1. ScSeTe (P-1): DFT-r2SCAN (remark: doubtful) average high-frequency dielectric constant 12.76, mean long-wavelength refractive index 3.572
2. Ba2CaSiO5 (P-42m): DFT (LDA) average high-frequency dielectric constant 3.563, mean long-wavelength refractive index 1.888, birefringence n∥ − n⊥ relative to the optic axis -0.002
3. Rb2YGaBr6 (R-3), fixed Rb2ScGaBr6 cell: DFT-PBEsol average high-frequency dielectric constant 3.912, mean long-wavelength refractive index 1.978, birefringence n∥ − n⊥ relative to the optic axis -0.040
4. ZnC4H4Se4 (C2): r2SCAN+D3(BJ) average high-frequency dielectric constant 4.022, mean long-wavelength refractive index 2.006
5. ordered Hg0.25Mg0.75Se0.25Te0.75 (Amm2): DFT-PBEsol (remark: doubtful) average high-frequency dielectric constant 7.115, mean long-wavelength refractive index 2.667
6. Cs3Au2Cl (P4/mmm): DFT-PBEsol average high-frequency dielectric constant 4.755, mean long-wavelength refractive index 2.181, birefringence n∥ − n⊥ relative to the optic axis -0.140
7. bixbyite In2O3 (Ia-3), +3% (111) biaxial strain: DFT-PBEsol (remark: doubtful) average high-frequency dielectric constant 5.104, mean long-wavelength refractive index 2.259 [expt.: unstrained In2O3 (Ia-3): electronic permittivity 3.95; unstrained In2O3 (cubic, Ia-3): refractive index 2.093 (at 589 nm)]
8. La2O2S (Pnnm): DFT-r2SCAN average high-frequency dielectric constant 5.175, mean long-wavelength refractive index 2.275 [expt.: La2O2S (P-3m1): electronic permittivity 4.67; La2O2S (hexagonal, P-3m1): refractive index 2.2 (single crystal)]
9. Ba2BeN2 (I4/mmm): DFT-PBEsol (remark: doubtful) average high-frequency dielectric constant 6.721, mean long-wavelength refractive index 2.592
10. CsCl-type BaTe: DFT-PBEsol (remark: doubtful) average high-frequency dielectric constant 9.280, mean long-wavelength refractive index 3.046 [expt.: BaTe (cubic, Fm-3m): refractive index 2.44 (at 589 nm, 298 K); BaTe (rock-salt, Fm-3m): electronic permittivity 5.3]
11. BiSbF6 (Amm2): DFT-r2SCAN average high-frequency dielectric constant 3.340, mean long-wavelength refractive index 1.828
12. Cs3La3Te2S4 (P1): r2SCAN+D3(BJ)-ATM average high-frequency dielectric constant 4.717, mean long-wavelength refractive index 2.172
13. Cs2Rb2OBr2 (I4/mmm): DFT-r2SCAN average high-frequency dielectric constant 2.651, mean long-wavelength refractive index 1.628
14. Ga3BP4 (R3m): EV93 (remark: doubtful) average high-frequency dielectric constant 9.577, mean long-wavelength refractive index 3.095
15. TaPtIn (F-43m): DFT-PBEsol (remark: doubtful) average high-frequency dielectric constant 21.60, mean long-wavelength refractive index 4.647
16. CsHSe (P2_1/m): DFT-r2SCAN average high-frequency dielectric constant 2.847, mean long-wavelength refractive index 1.687